Computed values

* elemental bromine (#64), at 1 GPa: HSE06+D3 average volume per atom 31.6 Å3/atom [experiment: Br (Cmce) at ambient pressure: volume = 32.99 Å³/atom (170 K, diffraction)]
* Ca2NiCu (P21/m): DFT-r2SCAN real relative permittivity (n² − k²) at 633 nm -3.8, imaginary part of the dielectric function at 633 nm 14
* V5Mo (P-3m1): DFT-r2SCAN wavelength of the reflectance dip 440 nm, reflectance at the local minimum of the reflection spectrum 53 %
* β-AlGaO3/β-Al0.75In0.5Ga0.75O3 on β-Ga2O3(001): a dielectric-dependent hybrid + SOC conduction band step from β-AlGaO<sub>3</sub> to β-Al<sub>0.75</sub>In<sub>0.5</sub>Ga<sub>0.75</sub>O<sub>3</sub> -0.813 eV, theoretical bandgap of β-AlGaO<sub>3</sub> 6.044 eV, theoretical bandgap of β-Al<sub>0.75</sub>In<sub>0.5</sub>Ga<sub>0.75</sub>O<sub>3</sub> 4.990 eV